Calculated properties

Y2Ni16Ga (space group R3m); DFT-r2SCAN; states at the Fermi level per eV per atom of its element (Y 4d) 0.29; states at the Fermi level per eV per atom of its element (Ni 3d) 1.10; states at the Fermi level per eV per atom of its element (Ga 4s) 0.12; states at the Fermi level per eV per atom of its element (Ga 4p) 0.23
Ta$_2$Rh$_4$Zn$_3$ (space group C2/m); DFT-r2SCAN; states at the Fermi level per eV per atom of its element (Ta 5d) 0.48; states at the Fermi level per eV per atom of its element (Rh 4d) 0.33; states at the Fermi level per eV per atom of its element (Zn 3d) 0.008
ordered MgSe$_{0.5}$Te$_{0.5}$ (space group R3m), (0001)-plane biaxial strain: -2.4%; DFT-r2SCAN; calculated band gap 2.27 eV
Ac$_2$ZnCoO$_6$ (space group R$\bar{3}$); r²SCAN+U; mean Bader charge (Zn) 1.41 e; mean Bader charge (Co) 1.65 e; mean Bader charge (Ac) 2.29 e; mean Bader charge (O) -1.27 e
cubic ScSe (100)/h-YInO$_3$ (10$\bar{1}$0) interface; r²SCAN+rVV10; shortest distance across 1.87 Å; interface dipole 0.168 eV
Sr4MgSi2N6 (space group Fddd), holes; r²SCAN with spin–orbit coupling; Seebeck coefficient at 900 K (doping 1e+18 per cm³) 779 μV/K; Seebeck coefficient at 900 K (doping 1e+19 per cm³) 580 μV/K; Seebeck coefficient at 900 K (doping 1e+20 per cm³) 382 μV/K; Seebeck coefficient at 900 K (doping 1e+21 per cm³) 187 μV/K
CuGePSe (space group R3m); HSEsol; volume 19.8 Å³ per atom
KCrAs$_2$O$_7$ (space group P$\bar{1}$); DFT-HSE06; sizes of the largest moments within atomic spheres (Cr) 2.46 μB
Fe$_2$AlB$_2$ (space group P4/mbm); DFT-r2SCAN; net magnetic moment 0.60 μB per atom [experimental value: Fe2AlB2 (Cmmm): net moment 0.48 μB/atom (at 2 K, by magnetometry, on a single crystal)]
Th7ZrN8H8 (space group F-43m), (331) surface; DFT-r2SCAN; surface energy 1.22 J/m²
Ca$_3$In$_2$ (space group C2/c); DFT-r2SCAN; interband ε2 (0.5 eV) 39; interband ε2 (0.75 eV) 35; interband ε2 (1 eV) 33; interband ε2 (1.25 eV) 41; interband ε2 (1.5 eV) 23; interband ε2 (2 eV) 12
perovskite CaHfS$_3$, point defect Cl$_{S}$, growth environment most conducive to this defect, lattice site 4c (0.47, 0.25, 0.62); r²SCAN with HSE06 band edges; formation energy with Fermi level at valence band top (charge +1) -1.45 eV; formation energy with Fermi level at valence band top (charge 0) 0.89 eV
Mg$_2$NbCo$_5$B$_2$ (space group P4/mbm); DFT-r2SCAN; mean Bader charge (Mg) 1.62 e; mean Bader charge (Nb) 0.88 e; mean Bader charge (Co) -0.61 e; mean Bader charge (B) -0.54 e
ordered Ba$_2$Si$_{0.5}$Ge$_{0.5}$S$_2$Se$_2$ (space group Pm); BEEF-vdW; mean electron effective mass 0.64 electron masses
Pt$_2$ZnGa$_4$ (space group R$\bar{3}$m); DFT-r2SCAN; shear modulus 13.2 GPa; Young's modulus 37.1 GPa; Poisson ratio 0.40; density 9.81 g/cm³; hydrostatic bulk modulus 49.6 GPa; universal anisotropy index 4.4
pseudocubic Si3P4 (space group P-43m), Si on P's site; r²SCAN with HSE06 band edges; transition level above valence band (+1/0) 0.54 eV; transition level below conduction band (+1/0) 0.47 eV
WNiIr (space group Ama2); a learned potential, on a structure that the potential relaxed and DFT didn't; volume by a learned potential, on a structure that it relaxed and DFT didn't 13.40 Å³ per atom; formation energy by a learned potential, on a structure that it relaxed and DFT didn't -0.181 eV per atom; energy above rivals by a learned potential, on a structure that it relaxed and DFT didn't 59 meV per atom
La$_3$B$_2$N$_4$ (space group Immm), (001) facet, slab: large; RPBE; adsorption energy of O by RPBE -1.376 eV
amorphous Ni$_{60}$Zr$_{29}$Ti$_{11}$; DFT-r2SCAN (remark: a learned potential made the glass); density 7.662 g/cm³; formation energy -0.330 eV/atom
ScTiPt$_2$ (space group P4/mmm); DFT-r2SCAN; density 12.07 g/cm³; energy above competing phases 109 meV/atom; cohesive energy 6.08 eV/atom; states at Fermi level 0.68 per eV per atom
Mo$_2$RuNi (space group Pmmm); MACE-MPA-0 (machine-learned potential); lowest optical phonon at the zone centre (negative if imaginary) 93.97 cm⁻¹
ScSeCl, point defect V$_{Sc}^{×}$ in a sheet, periodic cell with 36 atoms; DFT-r2SCAN (remark: doubtful); ionization potential 6.91 eV
CsPbTlBr$_6$ (space group P312); DFT-PBEsol (remark: without LO-TO splitting); highest zone-center phonon frequency 146 cm⁻¹
Mg$_4$Sb$_2$O$_9$ (space group P$\bar{3}$c1), point defect Cl$_{O}$, Wyckoff position 12g (0.03, 0.35, 0.91), chemical potential limit giving the lowest defect formation energy; r²SCAN with HSE06 band edges (remark: further charges may be stable); formation energy with Fermi level at valence band top (charge +1) -0.59 eV; formation energy with Fermi level at valence band top (charge -1) 8.37 eV
C11b Cr$_2$Al (space group I4/mmm), uniaxial strain ∥ [100]: +2%, transverse dimensions constant; HSE12; lowest optical phonon at the zone centre (negative if imaginary) 261.5 cm⁻¹
Ag2HgSnTe2S2 (space group C2), Sb on Sn's site, in the growth that favours it most; r²SCAN+rVV10 with HSE06 band edges; formation energy with Fermi level in mid gap 0.36 eV
hexagonal Mg (0001)/trigonal ZrS$_2$ (0001) interface; r²SCAN+rVV10; shortest distance across 2.45 Å; interface dipole -1.51 eV
langasite-type La$_3$Ga$_5$ZrO$_{14}$, electron carriers; r²SCAN with spin–orbit coupling; highest power factor over relaxation time (300 K) 2.8 ×10¹⁰ W/(m K² s); highest power factor over relaxation time (600 K) 7.5 ×10¹⁰ W/(m K² s); highest power factor over relaxation time (900 K) 12 ×10¹⁰ W/(m K² s)
amorphous Zr$_{0.1818}$Al$_{0.1818}$O$_{0.6364}$, point defect C$_{Al}$, site-averaged; DFT-r2SCAN (remark: the same calculation in HSE06 failed its lab check; a learned potential made the glass); transition level above valence band (+1/0) 3.58 eV; transition level above valence band (0/-1) 2.34 eV; transition level above valence band (+1/-1) 2.96 eV
LuNi2Si2 (space group I4/mmm), +2% uniaxial strain along [100], other dimensions held; DFT-r2SCAN; lowest optical phonon at the zone centre (negative if imaginary) 130.8 cm⁻¹
Ag$_2$TiTe$_3$ (space group C2/m), point defect H$_{i}$; r²SCAN+rVV10, against HSE06's band edges; defect's deepest level, from the nearer band edge 0.11 eV; defect's donor level, below the conduction-band bottom 0.57 eV; defect's acceptor level, above the valence-band top 0.11 eV; formation energy of interstitial H⁺ at the valence-band top 1.60 eV
HgMn$_5$Cl$_{12}$ (space group C2/m); r²SCAN+U+rVV10; hole mass within layers 2.2 m_e; hole density of states mass 4.7 m_e; effective density of valence states at 300 K 2.5e+20 per cm³; distance to the next valence band of its spin 0.00 eV; distance to the valence top of the other spin 0.04 eV